Simulation summary

Q: What does r2SCAN give for Ca5Ni2Sb (I4/mcm) (remark: metallic, and in good metals electrons carry most of the heat)?
A: The B/G is 1.92, the vl is 4.37 km s⁻¹, the speed of sound (transverse waves) is 2.42 km s⁻¹, the average sound speed v_avg is 2.70 km s⁻¹, the Debye temperature (ΘD) is 267 K and the κL,min is 0.57 W m-1 K-1.

Q: What does PBEsol give for In3GaAsPSb2 (Amm2)?
A: The incompressibility is 52 GPa.

Task: estimate the HSE06 result for the (11-20) face of rhombohedral ordered Cd0.4Zn0.6S0.2Te0.8 (R3m) (film thickness 8.6 Å).
Answer: average nearest-neighbor distance 2.565 Å, geometric slab thickness excluding atomic radii 7.539 Å and shortest interatomic contact 2.278 Å

Q: What does the study of a defect (r2SCAN, against HSE06's band edges) give for interstitial Cl in Hg3CdSe4 (Pmn21)?
A: The defect formation energy at mid-gap under the most favorable growth conditions is 0.64 eV and the energy to form the interstitial from its elemental reservoir at a mid-gap Fermi level is -0.66 eV.

Task: estimate the r2SCAN result for tetragonal La3Cu4P4O2 (I4/mmm).
Answer: main component Vzz of the EFG tensor at Cu -4.82 ×10²¹ V/m², electric field gradient asymmetry η at the copper nucleus 0.50, Cu quadrupolar coupling constant CQ (absolute value) 25.7 MHz, highest Cu NQR frequency 13.4 MHz, main component Vzz of the EFG tensor at O 0.94 ×10²¹ V/m² and electric field gradient asymmetry η at the oxygen nucleus 0.00

Task: estimate the r2SCAN result for orthorhombic zirconium tantalum boride (ZrTaB3) (Cmcm).
Answer: total DOS at the Fermi energy calculated with SOC 0.14 per eV per atom and cohesive energy with SOC 7.30 eV/atom

Q: What does MACE-MPA-0 (machine-learned potential) give for LaPO4 (I41/a)?
A: The formation energy is -3.17 eV/atom.
Experiment gives LaPO4 (P21/c) a formation enthalpy of -1994 kJ/mol (powder, 298 K, oxide melt solution calorimetry).

Task: estimate the r2SCAN+rVV10 result for hexagonal Hf3Al3C5(0001) covered by rhombohedral LaCuO3(01-12).
Answer: ideal work of separation (W_sep) 6.03 J/m^2, minimum atom–atom distance between film and substrate 1.75 Å and work function difference (LaCuO3 minus Hf3Al3C5) 3.25 eV

Task: estimate the r2SCAN result for triclinic BaLaZnNbO6 (P1) (300 K).
Answer: lattice thermal conductivity (κl) along [100] 2.1 W m-1 K-1, phonon thermal conductivity along b 1.9 W m-1 K-1 and lattice thermal conductivity along [001] 2.0 W m-1 K-1

Task: estimate the r2SCAN+U result for double perovskite La2CoMnO6 (P21/c) (300 K).
Answer: lattice thermal conductivity κL 4.5 W m-1 K-1, lattice thermal conductivity κl in the absence of isotopic disorder 4.5 W m-1 K-1, lattice thermal conductivity at a grain size of 100 nm 3.1 W m-1 K-1, lattice thermal diffusivity 1.6 mm²/s, volumetric heat capacity at constant volume 2.82 MJ/(m³ K) and Cv-weighted anharmonic phonon linewidth as % of frequency 2.3

Task: estimate the r2SCAN+rVV10 result for monoclinic RbPCl4 (C2/m).
Answer: mh* (DOS) 4.5 mₑ, effective valence band density of states (300 K) 2.4e+20 cm^-3 and valence-band separation Ev1 − Ev2 0.10 eV

Q: What does r2SCAN+rVV10 shifted to the HSE06 gap give for Ag2HgGeSe2S2 (Fmm2)?
A: The refractive index n (λ → ∞) is 2.90, the ε∞ is 8.42, the optical constant n at 589 nm is 3.08, the double refraction at long wavelengths is 0.166, the birefringence at 589 nm is 0.226 and the absorption threshold for vertical transitions at α = 1 μm⁻¹ is 0.86 eV.

Task: estimate the HSE06 result for orthorhombic ordered Sc0.25In0.5Al0.25N (Cmmm) (at 1.5 GPa).
Answer: longest N–X distance (X = first-shell neighbor) 2.360 Å and volumetric strain -0.684 %

Task: estimate the HSE06 result for Rb2AgCaF6 (P4/mmm).
Answer: theoretical band gap 0.00 eV

Task: estimate the r2SCAN result for the (111) face of orthorhombic molybdenum aluminum silicide (MoAlSi) (Fdd2).
Answer: surface energy σ 2.20 J/m^2

Q: What does r2SCAN+U give for BaV(PO4)2 (C2/m) (at 300 K)?
A: The a-axis κph within one 100 nm crystallite is 2.0 W m-1 K-1, the κL along b in a single 100 nm grain is 3.3 W m-1 K-1 and the lattice contribution to the thermal conductivity along c within one grain of size 100 nm is 1.3 W m-1 K-1.

Task: estimate the SCAN+rVV10 result for the Pt_Au defect in cubic gold nickel antimonide (AuNiSb) (F-43m) (1 out of 8) (remark: doubtful: the cell isn't fully relaxed).
Answer: electronic DOS in a window of about ±0.4 eV centered on the Fermi energy 0.529 states/eV per atom

Q: What does r2SCAN give for LaH(CN2) (P21/m)?
A: The E_hull is 0.0 meV per atom, the cohesive energy per atom is 5.58 eV/atom and the volumetric mass density is 4.56 g cm⁻³.

Q: What does LDA give for tetragonal GdIr2Ga2 intermetallic (I4/mmm)?
A: The electronic DOS in a window of about ±0.2 eV centered on the Fermi energy is 0.553 states/eV per atom, the electron spin polarization in an energy window around EF is -15.42 % and the max. atomic spin moment ms is 6.912 μB.

Q: What does r2SCAN+U give for Sr3Ti5O12 (Ia-3d)?
A: The volume is 13.4 Å³ per atom.

Task: estimate the r2SCAN+rVV10 result for the (01-12) surface of K6CdAs2Se (R-3m).
Answer: VBM depth below vacuum 2.41 eV

Task: estimate the r2SCAN result for monoclinic ordered Cs2Ga2.5Al0.5 (C2).
Answer: density of states effective mass for electrons 0.65 mₑ, CB effective density of states at 300 K 1.3e+19 cm^-3, gap to the next-higher conduction band 0.52 eV, effective hole mass 2.4 mₑ, mh* (DOS) 4.8 mₑ and effective valence band density of states (300 K) 2.7e+20 cm^-3

Q: What does r2SCAN give for monoclinic molybdenum phosphide (MoP4) (C2/c)?
A: The Mo 4d partial density of states at the Fermi level per eV per Mo atom is 0.16 and the P 3p partial density of states at the Fermi level per eV per P atom is 0.023.

Task: estimate the HSE06 with spin–orbit coupling result for conduction electrons in tetragonal cesium silver chloride (CsAgCl2) (P4/nmm).
Answer: Seebeck coefficient α for a doping density of 1e+18/cm³ at 300 K -362 uV/K, Seebeck coefficient α for a doping density of 1e+19/cm³ at 300 K -176 uV/K and Seebeck coefficient α for a doping density of 1e+20/cm³ at 300 K -51 uV/K